Rh₂Mn₂MgP₄ [P2₁/m, no. 11] / r2SCAN meta-GGA / volume 14.8 Å³ per atom
Ni₂LaMgP₂ [P3̄m1, no. 164], -1.5% biaxial strain parallel to (112̄0) / DFT (PBEsol) / volume 15.3 Å³ per atom
Tl3Np2PuSe6 [C2/m] / r2SCAN+rVV10 / volume 30.0 Å³ per atom
LaMg2Rh2 [P4/mbm] / r2SCAN meta-GGA / volume 18.7 Å³ per atom
Sr3In2N4 [I41/acd], no spin / r2SCAN meta-GGA / volume 18.1 Å³ per atom
(In₀.₇₅Al₀.₂₅)₂O₃ [R3̄c, no. 167], random substitutional alloy / r2SCAN meta-GGA / volume 11.7 Å³ per atom
Cd5HgS5Te [P3m1], at 4 GPa / SevenNet-0+D3(BJ) (machine-learned potential) / volume 25.1 Å³ per atom
HAlO₂ [R3m, no. 160] / DFT (PBEsol) / volume 7.7 Å³ per atom; vs measured: HAlO2 (Pnma): volume = 7.38 Å³/atom (diffraction)
Ti₄Mg₂CN [P3̄m1, no. 164] / MACE-MPA-0 (machine-learned potential) / volume 14.8 Å³ per atom
W₂Nb₅ [R3̄m, no. 166] / PET-MAD-S 1.6 (machine-learned potential) / volume 17.5 Å³ per atom
chalcopyrite InCuS₂ [I4̄2d, no. 122] / HSE06 hybrid DFT / volume 21.5 Å³ per atom; vs measured: volume = 21.04 Å³/atom (diffraction)
Cd₂SiS₄ [I4̄2m, no. 121] / r2SCAN+rVV10 / volume 24.2 Å³ per atom
CuCSeO₃F₃ [R3̄, no. 148] / r2SCAN+rVV10 / volume 13.5 Å³ per atom
Ag₂CoY₈ [C2/m, no. 12] / PET-OMat-S (machine-learned potential) / volume 26.8 Å³ per atom
NpPtBa₂O₆ [C2/m, no. 12] / r2SCAN+U / volume 16.3 Å³ per atom
V₅Cs₂O₁₃ [I4mm, no. 107] / r2SCAN+U / volume 17.9 Å³ per atom